Crystal & Symmetry & System & measured & Method & Remark & Result \\
\hline
a-Zn$_{15.1}$In$_{14.2}$Ga$_{13.8}$O$_{57}$ & - & - & - & r²SCAN+rVV10 & a learned potential made the glass; this method failed its lab check; its conductivities tend to be low & k$_{AF}$ (T = 600 K) 0.852 W m-1 K-1 \\
tetragonal Sc$_{3}$Ru$_{2}$Ga & P4/mmm & - & - & DFT (r2SCAN) & - & reflectance at 450 nm 44 %; reflectance at 550 nm 46 %; reflectance at 633 nm 48 %; reflectance at 650 nm 49 % \\
orthorhombic UBrCl$_{2}$ & Cmcm & - & - & r²SCAN+rVV10 & - & electron effective mass for density of states calculations 1.0 m₀; effective conduction band density of states (300 K) 2.7e+19 per cm³; energy separation to the next conduction band of the same spin 0.07 eV; hole eff. mass 44 m₀; density-of-states mass m$_{d}$* for holes 19 m₀; 300 K effective density of valence-band states N$_{V}$ 2.1e+21 per cm³ \\
hexagonal Rb$_{3}$K$_{3}$Te$_{4}$Se$_{2}$ & P$\bar{6}$2m & - & - & r²SCAN+rVV10 & - & modulus of the potassium nuclear quadrupole coupling e²Qq/h 0.486 MHz; max. NQR freq. (K) 0.245 MHz; EFG V$_{zz}$ (Te) 87.6 ×10²¹ V/m²; η$_{Q}$(Te) 0.00; EFG V$_{zz}$ (Se) 62.1 ×10²¹ V/m²; η$_{Q}$(Se) 0.00 \\
rhombohedral AgBiSe$_{2}$ & R$\bar{3}$m & - & AgBiSe2 (P-3m1): band gap = 0.6 eV (at an unstated temperature) & hybrid DFT (HSE06) & - & calculated direct gap E$_{g}$^dir 1.39 eV; calculated band gap with SOC 0.39 eV; calculated min. direct gap (incl. SOC) 0.96 eV \\
monoclinic SbP$_{5}$ & Cm & - & - & r²SCAN+rVV10 & - & E above hull 100 meV/atom; crystal binding energy relative to isolated atoms 3.32 eV per atom; density ρ 3.29 g/cm³; formation enthalpy with spin-orbit coupling 0.101 eV per atom \\
tetragonal Sc$_{2}$Ir$_{5}$AlSi$_{2}$ & P4/mbm & - & - & DFT (r2SCAN) & - & ε″ (interband, 3 eV) 14; ε″ (interband, 5 eV) 11 \\
a-In$_{12.7}$Sn$_{11.4}$W$_{6}$Si$_{3.3}$O$_{66.6}$ & - & - & - & r²SCAN+rVV10 & a learned potential made the glass; this method failed its lab check; its conductivities tend to be low & k$_{AF}$ (T = 100 K) 0.364 W m-1 K-1; k$_{AF}$ (T = 150 K) 0.473 W m-1 K-1; k$_{AF}$ (T = 200 K) 0.546 W m-1 K-1; k$_{AF}$ (T = 250 K) 0.597 W m-1 K-1; k$_{AF}$ (T = 400 K) 0.678 W m-1 K-1; k$_{AF}$ (T = 500 K) 0.704 W m-1 K-1 \\
rhombohedral Fr$_{4}$MnSb$_{2}$Cl$_{12}$ & R$\bar{3}$m & - & - & r²SCAN+U+rVV10 & - & unsigned on-site spin magnetic moment (Mn, w/ SOC) 4.45 μ_B \\
tetragonal Y$_{5}$Ir$_{2}$Ge & I4/mcm & - & - & DFT (r2SCAN) & - & 400–700 nm absorption cross section per volume of a sphere in water in the small-particle limit 16 μm²/μm³; 700–1350 nm absorption cross section per volume of a sphere in water in the small-particle limit 5.9 μm²/μm³ \\
ZnAlAsS & R3m & - & - & perturbation theory (r²SCAN) & - & ε$_{∞}$ (AMSET input) 6.7 \\
monoclinic Bi$_{2}$InS$_{4}$F & C2/m & - & - & r²SCAN+SOC & - & intrinsic Seebeck coefficient at 900 K with DOS scattering -747 μV K⁻¹ \\
rhombohedral LiSr$_{3}$RuO$_{6}$ & R$\bar{3}$c & (01$\bar{1}$2) surface, terminated by half a layer of LiSr, with O beneath & - & DFT (r2SCAN) & - & shift of the outer Li atoms toward the vacuum, relative to the slab midplane -0.33 Å; shift of the outer Sr atoms toward the vacuum, relative to the slab midplane -0.20 Å \\
orthorhombic KAlBr$_{4}$ & Pnna & - & - & r²SCAN+rVV10 & - & cell volume per atom 32.5 A^3/atom \\
Rb3BAs2 & C2/c & neutral As vacancy, As-rich & - & r²SCAN+rVV10 & - & E$_{f}$ (unrelaxed) 3.95 eV; change in total magnetic moment 1 μ_B \\
BP(001) contacted by PdSi & - & - & - & DFT (r2SCAN) & - & specific interface energy γ$_{i}$ 0.99 J/m2 \\
tetragonal CdIn$_{2}$F$_{4}$ & I4/mmm & - & - & r²SCAN+rVV10 shifted to the HSE06 gap & - & ordinary refractive index at 589 nm 3.57; real part of the refractive index for E ∥ c at 589 nm 3.14 \\
monoclinic La$_{6}$Co$_{2}$N & C2/m & (110) surface, 7.5 Å thick film & - & DFT (PBEsol) & - & surface energy γ 0.68 J/m2 \\
half-Heusler HfPtGe & F$\bar{4}$3m & +3.6% strain applied along the [001] axis & - & rSCAN & - & calculated band-gap energy 1.11 eV \\
orthorhombic YbBr$_{2}$ & Pnnm & - & - & r²SCAN+rVV10 & - & B/G ratio 2.17; speed of longitudinal sound waves 2.74 km s⁻¹; sound velocity v$_{T}$ (shear mode) 1.47 km s⁻¹; average sound speed v$_{avg}$ 1.64 km s⁻¹; Debye temp. 154 K; minimum lattice thermal conductivity κ$_{min}$ 0.32 W m-1 K-1 \\
cubic NiSn$_{2}$ & Fm$\bar{3}$m & - & - & r²SCAN+SOC & doubtful & near-Fermi-level density of states (DOS, window half-width ≈ 0.4 eV) 0.340 states/eV per atom \\
orthorhombic YCuP$_{2}$ & Fmm2 & - & - & DFT (r2SCAN) & - & shortest P–P bond length 2.25 Å; shortest Cu–P bond length 2.39 Å; shortest Y–P bond length 2.85 Å \\
Ca4N2S & Cmcm & - & - & DFT (r2SCAN) & - & electron effective mass for density of states calculations 0.49 m₀; effective conduction band density of states (300 K) 8.7e+18 per cm³; ΔE to next CB 0.28 eV; hole eff. mass 1.4 m₀; density-of-states mass m$_{d}$* for holes 2.2 m₀; 300 K effective density of valence-band states N$_{V}$ 8.1e+19 per cm³ \\
Au(001) on a Mo$_{2}$N(001) substrate & - & - & - & r²SCAN+rVV10 & - & W$_{sep}$ 2.78 J/m2; work of adhesion (capped at twice the metal surface energy) 2.78 J/m2; Young's contact angle 4.47 degrees; film–substrate separation 2.39 Å \\
cubic Mg$_{3}$Mo$_{2}$Al$_{18}$ & Fd$\bar{3}$m & Al/Mg site exchange, charge: 0 & - & DFT (r2SCAN) & - & ΔE for site exchange of a nearby atom pair 0.74 eV \\
Hg2VF8 & C2/m & - & - & r²SCAN+U shifted to the HSE06 gap & - & direct absorption onset at α = 1 μm⁻¹ 3.52 eV; calculated absorption onset relative to the band gap 0.14 eV; direct absorption onset at α = 10 μm⁻¹ 5.34 eV; α$_{direct}$ at λ = 589 nm 0.00 per μm; ideal PCE at 0.5 μm absorber thickness (direct transitions only) 0.4 % \\
rhombohedral Mg$_{2}$FeRuO$_{6}$ & R3 & - & - & r²SCAN+U and HSE06 & - & wavenumber of the most intense infrared band 480 cm⁻¹; IR intensity of the most intense mode 2380 km/mol; infrared intensity sum 11913 km/mol; maximum polar-mode LO frequency ω$_{LO}$ 755 cm⁻¹ \\
hexagonal AgAlO$_{2}$ & P6$_{3}$/mmc & europium replacing silver & - & r²SCAN with HSE06 band edges & further charges may be stable & emission bandwidth at 300 K for electron capture by a center of charge +2 0.38 eV \\
monoclinic Gd$_{4}$VO$_{4}$Se$_{4}$ & C2/m & - & - & DFT (r2SCAN) & - & average Gd Bader charge 2.04 e; average V Bader charge 1.78 e; average O Bader charge -1.32 e; average Se Bader charge -1.17 e \\
tetragonal CaScCu$_{2}$ & P4/mmm & - & - & DFT (r2SCAN) & metallic, and in good metals electrons carry most of the heat & B/G ratio 2.18; speed of longitudinal sound waves 4.58 km s⁻¹; sound velocity v$_{T}$ (shear mode) 2.44 km s⁻¹; average sound speed v$_{avg}$ 2.73 km s⁻¹; Debye temp. 302 K; minimum lattice thermal conductivity κ$_{min}$ 0.73 W m-1 K-1 \\
triclinic ZnGa$_{2}$SSe$_{3}$ & P1 & - & - & DFT (PBEsol) & - & incompressibility 44 GPa \\
K2UI4Br2 & C2/m & - & - & r²SCAN+U & - & maximum local spin magnetic moment μ$_{spin}$ within a sphere 1.99 μ_B \\